{"formula": "Bi3Te4Cl5O10 (C2/m, 44 atoms per cell, 298 K, diffraction)", "source": "experimental", "unit cell volume [Å³]": 829.5}
{"formula": "FeAl (B2, Pm-3m, Z = 1)", "source": "experimental", "unit cell volume [Å³]": 24.64}
{"formula": "YbIn5Co (P4/mmm, Z = 1, diffraction)", "source": "experimental", "unit cell volume [Å³]": 154.5}
{"formula": "Na6Ge2Se7 (C2/c, 60 atoms per cell, 293 K, diffraction)", "source": "experimental", "unit cell volume [Å³]": 1584}
{"formula": "BaAsPt (P-6m2, Z = 1, single crystal, 100 K, single-crystal X-ray diffraction)", "source": "experimental", "unit cell volume [Å³]": 76.52}
{"formula": "Dy6FeTe2 (P-62m, 9 atoms per cell, diffraction)", "source": "experimental", "unit cell volume [Å³]": 235.6}
{"formula": "C10H7BF2N2O2 (P-1, Z = 2, 123 K, diffraction)", "source": "experimental", "unit cell volume [Å³]": 490.6}
{"formula": "RbMn4P3O12 (Pnnm, Z = 4, diffraction)", "source": "experimental", "unit cell volume [Å³]": 1065}
{"formula": "NpN (Fm-3m, 8 atoms per cell)", "source": "experimental", "unit cell volume [Å³]": 117.5}
{"formula": "Nd2Fe12P7 (P-6, 21 atoms per cell, diffraction)", "source": "experimental", "unit cell volume [Å³]": 276.3}
{"formula": "CsCu4S3 (P4/mmm, 8 atoms per cell)", "source": "experimental", "unit cell volume [Å³]": 153.1}
{"formula": "GaAs (F-43m, Z = 4, diffraction)", "source": "experimental", "unit cell volume [Å³]": 180.7}
{"formula": "LaAl2BRu2 (P4/mmm, 6 atoms per cell, 295 K, diffraction)", "source": "experimental", "unit cell volume [Å³]": 100.4}
{"formula": "SrV3O7 (Pmmn, 22 atoms per cell, 150 K, diffraction)", "source": "experimental", "unit cell volume [Å³]": 294.4}
{"formula": "Co3S4 (linnaeite, spinel type, Fd-3m, Z = 8, 298 K, X-ray diffraction)", "source": "experimental", "unit cell volume [Å³]": 830.8}
{"formula": "C49H26 (P1, Z = 1, 120 K, diffraction)", "source": "experimental", "unit cell volume [Å³]": 781.4}
{"formula": "ErAl20V2 (Fd-3m, 184 atoms per cell, diffraction)", "source": "experimental", "unit cell volume [Å³]": 3060}
{"formula": "CuAl2 (C16, I4/mcm, 12 atoms per cell, Kossel technique)", "source": "experimental", "unit cell volume [Å³]": 179.2}
{"formula": "LaRu4P12 (Im-3, Z = 2)", "source": "experimental", "unit cell volume [Å³]": 522.8}
{"formula": "RbTb2Ag3Te5 (Cmcm, 44 atoms per cell, 293 K, diffraction)", "source": "experimental", "unit cell volume [Å³]": 1333}
{"formula": "TlInSe2 (TlSe type, I4/mcm, Z = 4, 298 K, X-ray powder diffraction)", "source": "experimental", "unit cell volume [Å³]": 447.3}
{"formula": "UGa3 (Cu3Au type, Pm-3m, 4 atoms per cell)", "source": "experimental", "unit cell volume [Å³]": 76.71}
{"formula": "NdHg (Pm-3m, Z = 1, diffraction)", "source": "experimental", "unit cell volume [Å³]": 53.97}
{"formula": "Cu2Mg (Cu2Mg type, Fd-3m, 24 atoms per cell)", "source": "experimental", "unit cell volume [Å³]": 345.9}
{"formula": "Li8SiO6 (P63cm, Z = 2, diffraction)", "source": "experimental", "unit cell volume [Å³]": 270.8}
{"formula": "Tb3SiBr3 (I4132, Z = 8, 293 K, diffraction)", "source": "experimental", "unit cell volume [Å³]": 1508}
{"formula": "CrAuS2 (R3m, hexagonal axes, 12 atoms per cell, diffraction)", "source": "experimental", "unit cell volume [Å³]": 225.4}
{"formula": "CuSn (NiAs type, P63/mmc, 4 atoms per cell, 298 K)", "source": "experimental", "unit cell volume [Å³]": 77.78}
{"formula": "YNiB4 (I4/mmm, 48 atoms per cell, 298 K)", "source": "experimental", "unit cell volume [Å³]": 484.1}
{"formula": "Mg (hcp, P63/mmc, 2 atoms per cell)", "source": "experimental", "unit cell volume [Å³]": 46.2}
{"formula": "Si2Pb3O7 (R-3c, hexagonal axes, 216 atoms per cell, diffraction)", "source": "experimental", "unit cell volume [Å³]": 3435}
{"formula": "Al2CoO4 (cubic, Fd-3m, 56 atoms per cell)", "source": "experimental", "unit cell volume [Å³]": 534.8}